DFT-r2SCAN gives Co2 Ti5 Zn1 Zr2 in P4/mbm, No. 127 a Drude plasma energy ħΩ_p of 2.54 eV, an rms electron group velocity at EF of 1.95 ×10⁵ m/s, a product of electrical resistivity ρ and carrier mean free path λ of 16.7 ×10⁻¹⁶ Ω m², a lowest free-carrier plasma energy of 1.66 eV, a highest plasma frequency ωp in any direction of 3.73 eV and a resistivity–mean free path product along the best axis of 8.82 ×10⁻¹⁶ Ω m². PET-OMAD-S (machine-learned potential) predicts that chalcopyrite CuAlS2 (-1.5% biaxial strain in the (110) plane) has a V/N of 18 Å^3/atom. As measured, unstrained CuAlS2 (I-42d) has a volume of 18.38 Å³/atom (diffraction). DFT-r2SCAN gives Ti2SnC in R3m (on the lattice of Ti2GaC) a frequency of the lowest Γ-point optical mode (negative values denote imaginary frequencies) of 120.2 cm-1. r²SCAN+U gives I8 K3 Pu1 Rb3 in R-3m, No. 166 a V/N of 50 Å^3/atom. DFT-r2SCAN predicts that Mg1 Ru4 Zr5 in P4/mmm, No. 123 has a CIELAB lightness L* of 77, a redness (a*) of 1, a color parameter b* of 4 and a CIELAB chroma C* of 5. r²SCAN with HSE06 band edges gives fluorine at the sulfur position in P2 S8 Zn3 in P-4n2, No. 118 (site 8i at 0.03 0.24 0.37, in the growth that favours it most) a defect formation energy E^f for a mid-gap Fermi level of 1.47 eV. DFT-r2SCAN gives lautite (CuAsS) a V/N of 19 Å^3/atom. When it is measured, the volume is 19.35 Å³/atom (298 K, diffraction). r²SCAN+D3(BJ) gives Mg5 Se1 Te4 in I-4m2, No. 119 (on the lattice of Mg5STe4) a frequency of the lowest Γ-point optical mode (negative values denote imaginary frequencies) of 39.70 cm-1, a one-third of the trace of the high-frequency dielectric tensor of 4.891, a zero-frequency electronic refractive index (directional average) of 2.212 and a linear birefringence (e-ray index minus o-ray index) of 0.001. HSE06 + spin-orbit coupling predicts that electrons in 1T-PtS2 in P-3m1 has a Seebeck coefficient (1e+18 cm⁻³ doping, 300 K) of -538 uV/K, a Seebeck coefficient (1e+19 cm⁻³ doping, 300 K) of -342 uV/K, a Seebeck coefficient (1e+20 cm⁻³ doping, 300 K) of -171 uV/K and a Seebeck coefficient (1e+21 cm⁻³ doping, 300 K) of -96 uV/K. r²SCAN+U gives a (01-1)-oriented surface of rhodonite (MnSiO3) (outermost layer half a plane of O, subsurface Mn (out of MnO), O (out of MnO), half a plane of O and Si, from the bulk band edges) a surface IP of 6.3 eV. DFT-r2SCAN gives the (211) Cd4 Hg1 Te5 surface in I-4, No. 82 a surface energy γ of 0.3 J m-2. r²SCAN+rVV10 gives I-4 ZnAl2Te4(100) covered by Pbcn FeAl3Si2(001) a smallest cross-interface atomic separation of 2.58 angstrom and an interface dipole barrier of -0.71 eV. r²SCAN+rVV10 predicts that F-43m GaAs(100) covered by P6_3/mmc Dy(10-10) has a smallest cross-interface atomic separation of 2.78 angstrom. optB88-vdW gives Ge1 Ir3 Sr2 in R-3m, No. 166 a V/N of 20 Å^3/atom. PET-OMat-S (machine-learned potential) gives FeMoCo16 in C2/m a ΔHf of 0.0 eV/atom. r²SCAN+rVV10 predicts that PdSiTe3 in C2/m has a computed direct gap Eg^dir of 0.90 eV and a computed electronic band gap Eg with SOC included of 0.80 eV. DFT-r2SCAN predicts that Au1 I4 K1 O12 in C2, No. 5 (remark: without LO-TO splitting) has a top zone-centre optical mode of 816 cm-1. DFT-r2SCAN gives a neutral vacant carbon site in C2 Si1 V3 in P6_3/mmc, No. 194 (48-atom cell) a density of states within about 0.4 eV of the Fermi energy of 0.630 states/eV per atom. r²SCAN+rVV10 with HSE06 band edges predicts that the P4_2/mnm SnO2(100)/P-3m1 MgCl2(0001) heterointerface has a VBM of SnO2 relative to MgCl2 of 0.0148 eV and a CBM of SnO2 relative to MgCl2 of -4.13 eV. r²SCAN+U gives As1 O10 V3 in P-4m2, No. 115 a mass density of 3.60 g/cm^3 and a decomposition energy (negative if stable) of 21 meV/atom. DFT (LDA) predicts that Al1 In1 Zr6 in P4/mmm, No. 123 has a computed band gap of 0.0 eV. r²SCAN+rVV10 gives R-3m Pt2Te3(0001) on P-1 In4Sn3O12(001) (remark: this method failed a lab check: work of separation) a work of separation of 0.46 J m-2. DFT-r2SCAN gives C3 Hf2 V4 Zn3 in C2/c, No. 15 a density of states at the Fermi level with spin-orbit coupling of 0.44 per eV per atom and an E_coh (SOC) of 5.42 eV/atom. DFT-r2SCAN gives BePd on InGaAs2(001) an interfacial energy per unit area (γ_int) of 0.80 J m-2.